Calculated properties

Q: What does r2SCAN+rVV10 give for La2SbSe5 (Pbam)?
A: The cell volume per atom is 25.7 Å³ per atom.

Q: What does PBEsol give for In2Ag2Au7 (C2/m, monoclinic) (+1% uniaxial deformation along [001])?
A: The cell volume per atom is 18.7 Å³ per atom.

Task: estimate the r2SCAN+rVV10 result for W3Te2Se4 (C2/m).
Answer: cell volume per atom 23.3 Å³ per atom

Task: estimate the r2SCAN result for Ti4MnRu3 (P4/mmm).
Answer: cell volume per atom 14.4 Å³ per atom

Q: What does PET-MAD-S 1.6 (machine-learned potential) give for Rh6TiHf (P4/mmm, tetragonal) (+2.4% (001) biaxial strain)?
A: The cell volume per atom is 14.8 Å³ per atom.

Q: What does PBEsol give for AgIn2NiBi2 (F222)?
A: The cell volume per atom is 22.0 Å³ per atom.

Q: What does HSE06 give for SnY4SbS2 (P2/m, monoclinic) (-0.8% (010) biaxial strain)?
A: The cell volume per atom is 25.1 Å³ per atom.

Task: estimate the PBE result for AlSb.
Answer: cell volume per atom 30.1 Å³ per atom
In experiments on AlSb (F-43m), the volume is 28.86 Å³/atom (diffraction).

Task: estimate the r2SCAN result for Cs5InTa6F36 (P1).
Answer: cell volume per atom 17.9 Å³ per atom

Q: What does r2SCAN give for AgRuLa4 (F-43m, cubic)?
A: The cell volume per atom is 29.1 Å³ per atom.

Q: What does r2SCAN give for BiZnMg6 (Amm2, orthorhombic)?
A: The cell volume per atom is 22.3 Å³ per atom.

Task: estimate the MACE-MPA-0 (machine-learned potential) result for AgReF6 (R-3, rhombohedral).
Answer: cell volume per atom 17.4 Å³ per atom

Task: estimate the r2SCAN+rVV10 result for Zn2MgTe2Se (Cmc21, orthorhombic).
Answer: cell volume per atom 27.6 Å³ per atom

Task: estimate the r2SCAN result for Zn4MgO5 (I4/m, tetragonal).
Answer: cell volume per atom 9.6 Å³ per atom

Q: What does r2SCAN give for InAsO3 (Pnma, orthorhombic)?
A: The cell volume per atom is 12.5 Å³ per atom.

Task: estimate the r2SCAN+rVV10 result for KBa2PaS5 (Immm).
Answer: cell volume per atom 32.2 Å³ per atom

Q: What does r2SCAN give for BaLaCuO3 (Cmcm)?
A: The cell volume per atom is 19.0 Å³ per atom.

Task: estimate the r2SCAN result for Al4Pt2Ru (R-3m, rhombohedral).
Answer: cell volume per atom 15.1 Å³ per atom

Task: estimate the r2SCAN+rVV10 result for BaInAsO (Pmc21).
Answer: cell volume per atom 27.8 Å³ per atom

Q: What does MEAM (force field) give for Cu4Pt3 (R3m, rhombohedral) (under 3 GPa)?
A: The cell volume per atom is 13.3 Å³ per atom.

Q: What does PET-MAD-S 1.6 (machine-learned potential) give for AgRu5MoW (Amm2, orthorhombic)?
A: The cell volume per atom is 14.3 Å³ per atom.

Q: What does r2SCAN give for Ru3Sc3GeSi2 (P-62m, hexagonal)?
A: The cell volume per atom is 15.7 Å³ per atom.

Task: estimate the PET-OMat-S (machine-learned potential) result for CsScMnI6 (P312).
Answer: cell volume per atom 48.2 Å³ per atom

Q: What does PBEsol give for ZnCaGe (P4/nmm, tetragonal)?
A: The cell volume per atom is 20.4 Å³ per atom.

Q: What does r2SCAN+SOC give for PdPtZr6 (Pm-3, cubic)?
A: The cell volume per atom is 20.3 Å³ per atom.

Task: estimate the r2SCAN result for Re7U4Si6 (Im-3m, cubic).
Answer: cell volume per atom 16.4 Å³ per atom
When it is measured, the volume is 16.36 Å³/atom (diffraction).

Task: estimate the MACE-MPA-0 (machine-learned potential) result for Al2LaSb (P4/mmm, tetragonal).
Answer: cell volume per atom 24.5 Å³ per atom

Task: estimate the r2SCAN+rVV10 result for C14H16N2O2S4 (P21/c, monoclinic).
Answer: cell volume per atom 10.2 Å³ per atom

Q: What does r2SCAN+rVV10 give for Ga2CaSb2 (R-3m, rhombohedral)?
A: The cell volume per atom is 27.5 Å³ per atom.

Q: What does N12 give for PbSnBe2PAs3 (P1, triclinic)?
A: The cell volume per atom is 21.5 Å³ per atom.

Q: What does r2SCAN+rVV10 give for BiY2O5 (P21, monoclinic)?
A: The cell volume per atom is 14.4 Å³ per atom.

Task: estimate the PBEsol result for RuBaAs (P4/nmm, tetragonal).
Answer: cell volume per atom 27.6 Å³ per atom